Experimental results

| composition | volume of the conventional unit cell, measured |
|---|---|
| YbAs4Rh6 (P-6m2, 11 atoms per cell, diffraction) | 168.8 Å³, or 15.35 Å³ per atom |
| CsK2HoP2O8 (P-3m1, Z = 1, 293 K, diffraction) | 224.6 Å³, or 16.04 Å³ per atom |
| BaMoO3 (cubic perovskite, Pm-3m, Z = 1) | 65.94 Å³, or 13.19 Å³ per atom |
| Cs3NiO2 (P42/mnm, 12 atoms per cell, 298 K, powder X-ray diffraction) | 334.6 Å³, or 27.89 Å³ per atom |
| Na (bcc, Im-3m, 2 atoms per cell, 293 K) | 78.99 Å³, or 39.49 Å³ per atom |
| Ba17Y16Zn8Pt4O57 (I4/m, 204 atoms per cell, diffraction) | 2980 Å³, or 14.61 Å³ per atom |
| Rb4Zn7As7 (Cmcm, 72 atoms per cell, 173 K, diffraction) | 1832 Å³, or 25.44 Å³ per atom |
| La2WO6 (Pmn21, Z = 6, 298 K, diffraction) | 812.2 Å³, or 15.04 Å³ per atom |
| Co (β, fcc, Fm-3m, 4 atoms per cell) | 44.74 Å³, or 11.18 Å³ per atom |
| CaCrSi4O10 (P4/ncc, 64 atoms per cell, single crystal, single-crystal X-ray diffraction) | 823 Å³, or 12.86 Å³ per atom |
| Zn4(BO2)6S (sodalite, I-43m, 46 atoms per cell, cubic) | 445.1 Å³, or 9.68 Å³ per atom |
| PrSn3 (Pm-3m, 4 atoms per cell, diffraction) | 105.5 Å³, or 26.37 Å³ per atom |